ordered BaSe₀.₇₅Te₀.₂₅ [I4/mmm, tetragonal], +1% uniaxial strain along [110] by PBEsol => static dielectric constant 15
beta-GaS [P63/mmc] by HSE06+D3 => static dielectric constant 8; vs observed: static permittivity = 8.63 (average over crystal directions)
La₂YLuO₆ [P6̄m2, hexagonal] by r2SCAN => static dielectric constant 14
β-MoO₃ [P2₁/c, monoclinic] by r2SCAN => static dielectric constant 49; vs observed: MoO3 (Pnma): static permittivity = 35 (298 K)
Ba₃InSe₄Br [I4/mcm, tetragonal] by r²SCAN and r²SCAN+rVV10 => static dielectric constant 17
BaSrSi4O4N4 [P1] by r2SCAN => static dielectric constant 11
Sr₂BiV₃O₁₁ [P1̄, triclinic] by r2SCAN => static dielectric constant 17
cubic BaZrO₃ [Pm3̄m, cubic], +3% shear strain between [110] and [001] by r²SCAN+D3(BJ)-ATM => static dielectric constant 53; vs observed: unstrained BaZrO3 (perovskite, Pm-3m): static permittivity = 40 (ceramic)
RbCl₂ [I4/mmm, tetragonal], on the lattice of CsCl2 by r2SCAN => static dielectric constant 9
Cs₂CaCd₂S₄ [C2/m, monoclinic] by r2SCAN => static dielectric constant 11
CaGeO3 [R-3] by r2SCAN => static dielectric constant 11; vs observed: CaGeO3 (perovskite, Pnma): static permittivity = 25 (approximate, decompressed high-pressure phase, infrared reflectivity)
ordered Hg₀.₂₅Mg₀.₇₅Se [P4̄3m, cubic] by PBEsol => static dielectric constant 10
Au₃Sb₂F₁₈ [P2₁/c, monoclinic] by r²SCAN+rVV10 and HSE06 => static dielectric constant 5
seligmannite (PbCuAsS₃) by revPBE+D3 => static dielectric constant 22; vs observed: static permittivity = 40 (seligmannite, 295 K, at 2 GHz)
Na₂SO₄-V by HSEsol => static dielectric constant 6; vs observed: static permittivity = 7.9 (298 K)